Crystal; Symmetry; Case; Functional; Electronic heat capacity coefficient [mJ/(mol K²)]; experiment
CuAg3Br8; R-3m; P = 1 GPa; PBEsol+DMFT; 12.80; -
Mn (manganese); Pm-3n; -; PBEsol+DMFT; 8.875; Mn (α, I-43m): Sommerfeld coefficient 13.8 mJ/(mol K²)
AlCuMo; P4/nmm; -; PBEsol+DMFT; 2.850; -
Al3Co5; P3m1; -; PBEsol+DMFT; 76.760; -
V (vanadium); Pm-3n; -; PBEsol+DMFT; 2.914; V (Im-3m): Sommerfeld coefficient 9.82 mJ/(mol K²)
Nb2C (diniobium carbide); P-3m1; -; PBEsol+DMFT; 2.898; NbC0.5 (alloy, orthorhombic): Sommerfeld coefficient 0.839 mJ/(mol K²)
AlV; Cmmm; -; PBEsol+DMFT; 4.022; -
IrV3Zr2; P63/mmc; -; PBEsol+DMFT; 13.758; -
PtRh2Hf3; P4/mmm; -; PBEsol+DMFT; 12.264; -
Pt3Co4Ti; I4/mmm; P = 9 GPa; PBEsol+DMFT; 64.752; -
ZrNi2Cd5; I4/mmm; on the lattice of ZrNi2Al5; PBEsol+DMFT; 11.704; -
Sn2Ni3Cu3; P-6m2; superlattice with a 1 + 1 repeat; PBEsol+DMFT; 11.856; -
NiAu3InBi; P3m1; -; PBEsol+DMFT; 6.378; -
ordered Hf0.75Ti0.25Se1.75Te0.25; P3m1; in the Hf3ZrSe7Te lattice; PBEsol+DMFT; 0.723; -
VMoWReSe8; Pmm2; -; PBEsol+DMFT; 17.15; -
L12 Ni3Sn; Pm-3m; -; PBEsol+DMFT; 9.172; Ni3Sn (P63/mmc): Sommerfeld coefficient 9 mJ/(mol K²) (from the heat capacity, on a polycrystal)
Ni3Ru3Ge2Si; P-62m; -; PBEsol+DMFT; 22.383; -
Pt2Nb; Immm; -; PBEsol+DMFT; 3.978; -
NiTi2As; P21/m; (010) surface, 3.6 Å thick film; PBEsol+DMFT; 22.216; -
Co4CuRhAl2; Cmmm; -; PBEsol+DMFT; 56.576; -
CoCu2Al; R3m; -; PBEsol+DMFT; 11.688; -
Ni3PtS6; R3; -; PBEsol+DMFT; 15.50; -
InPtTi2; P4/mmm; -; PBEsol+DMFT; 13.600; -
Al3NiLa4; Pmm2; -; PBEsol+DMFT; 22.736; -